Within QSGW with the vertex, HfGe$_2$O$_6$ (P4$_2$/mnm) is found to have a band gap by QSGW with the vertex of 5.91 eV and a least direct gap by QSGW with the vertex of 5.91 eV. LiCaBi (Pnma) was studied in QSGW with the vertex, where its band gap by QSGW with the vertex equals 1.43 eV and its least direct gap by QSGW with the vertex equals 1.46 eV. Within QSGW with the vertex, MoS2 (P63/mmc) is found to have a band gap by QSGW with the vertex of 1.21 eV and a least direct gap by QSGW with the vertex of 2.21 eV. ordered Mg$_{0.25}$Hg$_{0.75}$Te (P$\bar{4}$3m) was studied in QSGW with the vertex, where its band gap by QSGW with the vertex equals 0.98 eV and its least direct gap by QSGW with the vertex equals 0.98 eV. Within QSGW with the vertex, Ba$_2$In$_2$O$_5$ (Ima2) is found to have a band gap by QSGW with the vertex of 3.66 eV and a least direct gap by QSGW with the vertex of 3.66 eV. In experiments on it, the optical gap is 2.94 eV (at an unstated temperature, by diffuse reflectance spectroscopy, on a polycrystal).